DFT results

Formula & Symmetry & System & measured & Functional & Remark & Result \\
\hline
Li2AlB2F2 & R3m, no. 160 & - & - & PBE & - & magnetization M 0.00 μ_B/atom \\
NaNiF4 & Immm & - & - & r2SCAN+U & - & E_f -2.26 eV/atom \\
ScRu2Be3 & P6/mmm, no. 191 & - & - & PBE & - & magnetization M 0.00 μ_B/atom \\
TiFe & Pm-3m & on the lattice of TiRe & unstrained TiFe (B2 (CsCl type), Pm-3m): C44 74.9 GPa (ultrasonic resonance and velocity); unstrained TiFe (CsCl type, Pm-3m): Debye temperature 529 K (Mossbauer lattice temperature from 78-295 K slope, bare Fe atom mass assumed, 57Fe Mossbauer recoil-free fraction) & LDA & - & C44 42.22 GPa; highest spin magnetic moment among all atomic sites 0.001 μ_B; VRH Poisson's ratio 0.242; polycrystalline P-wave velocity 5.527 km s⁻¹; shear sound speed (polycrystalline) 3.226 km s⁻¹; ΘD (elastic) 438.8 K \\
KCrH3 & Pm-3m, no. 221 & - & - & r2SCAN & - & density 2.67 g/cm3; energy relative to the most stable decomposition products 57 meV atom⁻¹; E_coh per atom 2.43 eV/atom; density of states at the Fermi level 0.11 per eV per atom \\
CsK2Ag3Bi2 & R-3m, no. 166 & - & - & r2SCAN+rVV10 & - & theoretical bandgap 1.18 eV \\
AlMo & Cmmm, no. 65 & - & - & PBEsol & - & theoretical bandgap 0.00 eV \\
dimagnesium silicate (Mg2SiO4) & Fd-3m, no. 227 & under biaxial strain of -3% in the (001) plane & unstrained Mg2SiO4 (forsterite, Pnma): band gap 8.7 eV (300 K, normal-incidence specular reflectance) & HSE06+D3(BJ) & - & theoretical bandgap 7.15 eV \\
NaBiMn2O6 & R-3, no. 148 & - & - & r2SCAN & - & density 5.53 g/cm3; energy relative to the most stable decomposition products 40 meV atom⁻¹; E_coh per atom 4.51 eV/atom \\
CaBe2P2 & P-3m1, no. 164 & - & - & r2SCAN & - & density 2.49 g/cm3; energy relative to the most stable decomposition products -120 meV atom⁻¹; E_coh per atom 4.15 eV/atom \\
2H-NbS2 & P63/mmc & sheet, 1 layer & - & LDA & - & cleaving energy 0.26 J m⁻² \\
Al4P3As & R3m, no. 160 & - & - & PBEsol & without LO-TO splitting & top zone-centre optical mode 454 cm-1 \\
WO2 & I41/amd & - & WO2 (MoO2 type, monoclinic, P21/c): density 10.82 g/cm³ (X-ray); WO2 (P21/c): cohesive energy 6.63 eV per atom (atomization enthalpy at 298 K, from measured heats, thermochemical cycle) & r2SCAN & - & density 11.13 g/cm3; E_coh per atom 6.43 eV/atom; density of states at the Fermi level 0.282 per eV per atom \\
Sm2Rh7 & R-3m, no. 166 & - & - & PBE & - & bulk modulus 165 GPa \\
Fe2SbTe & P-6m2, no. 187 & - & - & HSE06 & - & magnetization M 1.12 μ_B/atom \\
VSn2SSe5 & Cm, no. 8 & atomically thin sheet, 1L & - & PBE+D3(BJ) & - & cleaving energy 0.40 J m⁻² \\
Cs2NiMnCl6 & P4/mmm & - & - & r2SCAN+U+rVV10 & - & density 3.94 g/cm3; energy relative to the most stable decomposition products 39 meV atom⁻¹ \\
SnGe5N8 & Pm, no. 6 & strained +5.4% in shear between [001] and [010] & - & LDA & - & theoretical minimum direct band gap 1.581 eV \\
trirutile iron(III) tellurate & - & - & - & r2SCAN+rVV10 & - & density 5.80 g/cm3; energy relative to the most stable decomposition products -72 meV atom⁻¹; E_coh per atom 4.76 eV/atom \\
Li3Sn & P63/mmc, no. 194 & - & - & r2SCAN & - & solar absorptance of a flat surface 52 %; LSPR quality factor −ε′/ε″ (λ = 555 nm) 0.00; R at 555 nm 25 %; daylight transmittance at a film thickness of 10 nm 56 %; reflectance difference between polarizations at 555 nm 15 points; middle principal plasma frequency normalised by the highest 1 \\
BaMgSiO4 & P63 & - & - & PBE & - & density 3.87 g/cm3; energy relative to the most stable decomposition products 25 meV atom⁻¹; E_coh per atom 5.82 eV/atom \\
Li2SnTeO6 & Pnn2, no. 34 & - & - & r2SCAN & - & electron density-of-states effective mass 0.46 m_e; minimum directional electron effective mass 0.40 m_e; largest principal value of the conduction-band effective mass tensor 0.59 m_e; energy separation to the next conduction band at the CBM 1.76 eV; hole DOS mass 3.79 m_e; minimum eigenvalue of the hole effective-mass tensor 1.33 m_e \\
Ca2H3Br & P-3m1, no. 164 & - & - & r2SCAN+rVV10 & - & electron density-of-states effective mass 2.74 m_e; minimum directional electron effective mass 0.58 m_e; largest principal value of the conduction-band effective mass tensor 0.76 m_e; energy separation to the next conduction band at the CBM 1.20 eV; hole DOS mass 0.39 m_e; minimum eigenvalue of the hole effective-mass tensor 0.20 m_e \\
cubic double perovskite strontium nickel tungstate & - & under biaxial strain of -1.6% in the (111) plane & Sr2NiWO6 (I4/m): ordered moment 1.9 μB (for Ni, give or take 0.2, at 1.5 K, by neutron diffraction, on a powder) & PBEsol & - & highest spin magnetic moment among all atomic sites 1.602 μ_B; strain energy 5.927 meV atom⁻¹; average in-plane stress (tensile positive) -4.744 GPa \\